According to r2SCAN shifted to the HSE06 gap + SOC, Bi2 S5 Te1 [Cmcm, #63] has a refractive index in the long-wavelength limit of 3.92, a high-frequency dielectric constant ε_∞ of 15.3, a real refractive index (589 nm) of 3.48, an optical birefringence (λ → ∞) of 2.114, a birefringence Δn at 589 nm of 0.487 and a direct absorption edge (α = 1 μm⁻¹) of 0.78 eV. According to r2SCAN with HSE06 band edges, Eu on K's site in K2Sn(NH2)6 [R-3] (remark: further charges may be stable) has a PL band width W(300 K) for electron capture by the +2 state of 0.49 eV. At the DFT-PBEsol level, Al4 As1 P2 Sb1 [Amm2, #38] (-1.5% biaxial strain in the (001) plane) shows a lowest q = 0 optical phonon frequency ν_opt (minus sign if imaginary) of 48.62 1/cm, a mean κ_lat (T = 300 K) of 28.83 W/m-K and an average κ_L at 300 K (isotopically pure) of 29.23 W/m-K. According to DFT-r2SCAN, TiCu3 [Pmmn] (at 300 K) (remark: metallic, and in good metals electrons carry most of the heat; the lattice part leaves out scattering by electrons, so may be too high) has a κ_e (Wiedemann–Franz, 300 K) of 26 W/m-K, an a-axis lattice thermal conductivity of 6.6 W/m-K, a lattice thermal conductivity along [010] of 5.6 W/m-K and a κ_L,c of 6.1 W/m-K. At the r2SCAN+rVV10 level, TiTaTe4 [P2/m] shows a ΔH_f of -0.60 eV/atom. According to r2SCAN with HSE06 band edges, antisite Cu on the Zn sublattice in stannite-type Cu2ZnGeSe4 (in the growth that favours it most) has an E_form at the VBM (q = 0) of 0.45 eV and an E_form at the VBM (q = -1) of 0.51 eV. At the r2SCAN with HSE06 band edges level, a H interstitial in C1 Mg1 N2 [P63/mmc, #194] (in the growth that favours it most) shows an E_form at the VBM (q = +1) of 0.07 eV and an E_form at the VBM (q = -1) of 5.07 eV. At the DFT-HSE06 level, ZrIrP [P-62m] shows a largest unsigned sphere-projected magnetic moment among iridium sites of 0.20 μB. At the DFT-r2SCAN level, Hf4CuC2 (hafnium copper carbide) [Cmcm, #63] shows a computed E_g of 0.00 eV. According to DFT-r2SCAN, As2OSeS [P1] has a lowest q = 0 optical phonon frequency ν_opt (minus sign if imaginary) of 43.36 1/cm. According to DFT-r2SCAN, C2 Cr4 Ge1 In1 [P-6m2, #187] has an imaginary dielectric function ε_2 (interband only) at 0.5 eV of 28, an imaginary dielectric function ε_2 (interband only) at 0.75 eV of 29, an imaginary dielectric function ε_2 (interband only) at 1 eV of 28, an imaginary dielectric function ε_2 (interband only) at 1.25 eV of 26, an imaginary dielectric function ε_2 (interband only) at 1.5 eV of 26 and an imaginary dielectric function ε_2 (interband only) at 2 eV of 23. According to DFT-r2SCAN, DyBi [Fm-3m] has an incompressibility of 60 GPa. At the r2SCAN+U level, Br1 Ce3 O4 [Cmcm, #63] shows a ΔH_f of -3.61 eV/atom. At the DFT-r2SCAN level, the (01-12) surface of YIr3 [R-3m] shows a WF of 4.37 eV. According to r2SCANh, Ni2ZrAl [Fm-3m] has a ΔH_f of -0.63 eV/atom. At the DFT-r2SCAN level, Pt5CuSi (platinum copper silicide) [P4/mmm, #123] shows a CIE 1976 lightness of 83, a CIELAB a* (+ red, − green) of -1, a colour coordinate b* of 5 and a colour coordinate C* (CIELAB) of 5. According to DFT-HSE06, a neutral missing Hf atom in HfTi2N3 (hafnium titanium nitride) [P4/nmm, #129] (48-atom cell) has a DOS near E_F (about ±0.4 eV) of 0.272 states/eV per atom. According to r2SCAN + SOC, I1 Te1 V1 [P21/m, #11] has an orbital magnetic moment of tellurium with spins along [1 0 0.23] of 0.010 μB. At the DFT-r2SCAN level, Nd3Si2O8Cl [Pnma] shows a vibrational free energy at 50 K of 73 meV atom⁻¹, a vibrational free energy at 100 K of 72 meV atom⁻¹, a vibrational free energy at 200 K of 62 meV atom⁻¹, a vibrational free energy at 298 K of 45 meV atom⁻¹, a vibrational free energy at 600 K of -41 meV atom⁻¹ and a vibrational free energy at 1000 K of -210 meV atom⁻¹. According to DFT-r2SCAN, As4 Si2 Sn1 [P-42m, #111] (at 300 K) has a median mean free path of heat-carrying phonons of 80 nm, a thermal-conductivity-weighted median phonon group velocity of 2.2 km/s and a median τ_ph (heat carriers) of 36 ps. At the DFT-r2SCAN level, SrCa3Pd intermetallic [Pm-3m, #221] shows a real part of the dielectric constant at a wavelength of 633 nm of -7.6 and an imaginary permittivity ε″ at 633 nm of 7.5. At the r2SCAN+rVV10 level, C18H14N4O6Zn [P-1, #2] shows a first-order pressure coefficient of the electronic gap of -25.5 meV/GPa, a computed dE_g/d ln V of 0.42 eV, a computed direct band gap deformation potential ∂E_g,dir/∂ln V of 0.65 eV and a bulk modulus of elasticity of 16.4 GPa. At the DFT-r2SCAN level, Sr2Au4Zn3Ge (strontium gold zinc germanide) [P-4m2, #115] shows a shear modulus G of 18.4 GPa, a tensile modulus of 51.0 GPa, a Poisson's ratio ν of 0.39, a D_calc of 9.62 g/cm³, a bulk modulus of elasticity of 77.1 GPa and a universal elastic anisotropy index of 1.3. According to DFT-r2SCAN, CsNa2Cl3·2H2O [C2/c, #15] has a vibrational free energy at 50 K of 125 meV atom⁻¹, a vibrational free energy at 100 K of 121 meV atom⁻¹, a vibrational free energy at 200 K of 105 meV atom⁻¹, a vibrational free energy at 298 K of 81 meV atom⁻¹, a vibrational free energy at 600 K of -26 meV atom⁻¹ and a vibrational free energy at 1000 K of -217 meV atom⁻¹. According to r2SCAN+rVV10, a SrTl(100)/Cu2CdGeTe4(001) stack (remark: this method failed a lab check: work of separation) has a work per unit area to separate the interface into two free surfaces of 1.74 J/m². According to DFT-HSE06, S_Si at the C49-TiSi2(131)/Si(111) interface (1.3×10¹⁴ per cm²) (remark: a lone dopant may differ; an idealized interface; the same calculation in r2SCAN failed its lab check) has a ΔE_seg (bulk Si → interface) of -2.02 eV, an E_seg (bulk C49-TiSi2 → interface) of -1.81 eV and a Δφ_Bn, doped minus clean interface of 0.07 eV. At the DFT-r2SCAN level, CaAcReO6 [P312] shows an EFG V_zz (Ca) of 2.33 ×10²¹ V/m², a η_Q(Ca) of 0.00, a size of the Ca NMR quadrupolar coupling C_Q of 2.30 MHz, a highest pure quadrupole resonance frequency of calcium of 0.492 MHz, an EFG V_zz (Ac) of -6.43 ×10²¹ V/m² and a η_Q(Ac) of 0.00. According to r2SCAN+rVV10, a TlBiS2(01-12)/Ge(100) stack has a shortest distance across the interface of 2.33 Å. At the r2SCAN+U level, a (110)-oriented surface of Ca2MnSnO6 (calcium manganese tin oxide) [P21/c, #14] shows an E_surf of 1.44 J/m². According to DFT-r2SCAN, a (101)-oriented surface of Bi1 Mo1 O8 P1 Rb2 [Ibca, #73] (outermost layer a half layer of O, subsurface O, a half layer of O and Rb, from the bulk band edges) has an E_vac − E_VBM of 6.71 eV. In experiments on La3Ni2O7 (bilayer Ruddlesden-Popper (2222), Cmcm), the bulk modulus is 143.6 GPa (single crystal, high-pressure single-crystal XRD). According to r2SCAN+U, tetragonal bilayer Ruddlesden–Popper La3Ni2O7 has a fractional change in magnetic moment per fractional change in volume of 0.42 and a bulk modulus of elasticity of 173 GPa. At the DFT-r2SCAN level, Cs2PbF4 (cesium lead fluoride) [I4/mmm, #139] shows a nearest-neighbour Pb–F distance of 2.41 Å and a nearest-neighbour Cs–F distance of 2.85 Å.